Calculated properties

compound; symmetry; case; theory; remark; result
Mg1 O1 P1 Sm1; No. 166; -; HSE06; -; highest spin magnetic moment among all atomic sites 4.914 μB
Hf1 Na2 S3; No. 12; -; r2SCAN; -; cohesive energy including spin-orbit coupling 4.55 eV atom⁻¹
Li8 O6 Ta1; No. 2; -; r2SCAN; -; formation enthalpy -2.2 eV atom⁻¹
Lu4 N5 Ti1; No. 87; double counting: following, bands: pbesol, kelvin: 600; PBEsol+DMFT at 600 K; -; magnetic-ion share of the DMFT DOS at the gap edge where that share is smaller (0 if gapless or if a wide band sets the gap) 0.00 %
MoS₂ (0001) (P6₃/mmc) on top of AgAlTe₂ (103) (I4̄2d); -; -; r²SCAN+rVV10; -; "work of separation per unit area 0.231 J/m²; shortest interfacial contact distance 2.66 angstrom; interface dipole Δ -0.208 eV"
Au2 Fe3; No. 139; -; r2SCAN; -; "calculated density 13.10 g cm⁻³; decomposition energy (negative if stable) 28 meV atom⁻¹; E_coh per atom 4.14 eV atom⁻¹; DOS at the Fermi level 0.43 per eV per atom"
B1 Mg2 Pd6; No. 123; -; r2SCAN; -; atomic volume 15 Å^3/atom
garnet Y₃Al₅O₁₂; -; diffusion of interstitial palladium, neutral charge state; r2SCAN; -; energy barrier for three-dimensional migration 0.36 eV
Ca1 F8 Li1 W1; No. 82; -; r²SCAN+U; -; atomic volume 12 Å^3/atom
Cs2 Ni1 Sb2; No. 63; -; r²SCAN+rVV10; -; "Ni-site V_zz -4.71 ×10²¹ V/m²; (V_xx − V_yy)/V_zz at the Ni site 0.84; Ni quadrupolar coupling magnitude 18.5 MHz; maximum nickel nuclear quadrupole resonance (NQR) frequency 10.3 MHz; Sb-site V_zz 27.5 ×10²¹ V/m²; (V_xx − V_yy)/V_zz at the Sb site 0.08"
Ag1 Cs2 F3 H2 I2; No. 5; -; r²SCAN+rVV10; -; formation enthalpy -1.7 eV atom⁻¹
VRh/α-Ga₂O₃ (112̄0) stack; -; -; r²SCAN with HSE06 band edges; this method failed its lab check; "electron injection barrier 0.91 eV; hole injection barrier 3.71 eV"
Al1 Lu1 Nb2 O8; No. 8; -; r2SCAN; -; "average nearest-neighbor distance around Al (CN = 6) 1.978 angstrom; average nearest-neighbor distance around Lu (CN = 6) 2.157 angstrom"
Au1 Ru1 Zn1 Zr1; No. 47; -; SG4; -; atomic volume 16 Å^3/atom
MgSnAsP; I212121; -; HSE06 + spin-orbit coupling; -; S_undoped(900 K) -566 μV/K
Br3 Ca1 In1; No. 62; -; LDA; -; hole eff. mass (directional harmonic avg.) 0.793 m0
Au1 Zn1 Zr1; No. 71; -; r2SCAN; -; "perceptual lightness L* 83; a* 0.00; b* 7; C* (CIELAB color) 7"
Nd1 O6 Sr2 Ta1; No. 14; neodymium-on-strontium antisite defect; DD-RSH-CAM; "further charges may be stable; 4f levels left out"; "donor level (+/0) above E_v 6.06 eV; donor level (+/0) below E_c 0.58 eV"
Al5 Cr1 Zr1; No. 123; -; r²SCAN + spin-orbit coupling; -; spin magnetization μ₀M 0.25 T
Cd2 S4 Si1; No. 121; -; a hybrid's calculation of manganese's light (HSE06 ΔSCF on r²SCAN+U's structure, scaled to measurement); -; E_em(Mn²⁺) 1.901 eV
Al9 Ni1 Ru2 Ta4; No. 99; -4.5% (001) biaxial strain; r2SCAN; -; lattice strain Δd/d_0 of the (001) planes 6.424 %
Mg₂Sn (110) (Fm3̄m) on top of MgB₇ (010) (Imma); -; -; r²SCAN+rVV10; -; "work of separation per unit area 2.01 J/m²; shortest interfacial contact distance 2.25 angstrom; interface dipole Δ 0.70 eV"
(110) Cu3 Pd1 Pt2 surface; No. 123; film thickness 7.7 Å; LDA; doubtful; density of states within about 0.2 eV of the Fermi energy 1.101 states/eV per atom
S2 Se4 W3; No. 187; niobium on the tungsten site, site 1a: 0 0 0; r²SCAN+rVV10 with HSE06 band edges; "further charges may be stable; The perfect crystal gains by a distortion that a defect or a carrier set off in another calculation, so it is probably unstable at 0 K, and these numbers are for the undistorted form"; "acceptor level (0/-) above E_v 0.11 eV; acceptor level (0/-) below E_c 0.96 eV"
Ba1 Mg1 O2; No. 63; -; r2SCAN; -; "energy above hull (E_hull) 72 meV atom⁻¹; E_coh per atom 5.15 eV atom⁻¹; calculated density 5.11 g cm⁻³"
Ag3 P1 S4; No. 31; P–S antisite pair, charge: 0; r2SCAN; -; E_f (close antisite pair) 3.73 eV
Co10 Cu1 Pd1; No. 187; (1,1) superlattice; EAM (force field); -; atomic volume 12 Å^3/atom
Al2 Mg1 O4; No. 63; -; LDA; -; m_e* 0.39 m0
Au8 Cu2 In1; No. 12; -; r2SCAN; -; "reflectivity (450 nm) 51 %; reflectivity (550 nm) 62 %; reflectivity (633 nm) 78 %; reflectivity (650 nm) 81 %"
ZnCrTe2; I-42d; (110) surface; r2SCAN; -; workfunction 5.1 eV
Ga1 K1 La2 O5; No. 140; -; HSE06; -; calculated electronic band gap 5.2 eV
Ca2CuSe3; C2/m; -; r2SCAN; -; "calculated density 4.38 g cm⁻³; decomposition energy (negative if stable) 126 meV atom⁻¹; E_coh per atom 4.10 eV atom⁻¹"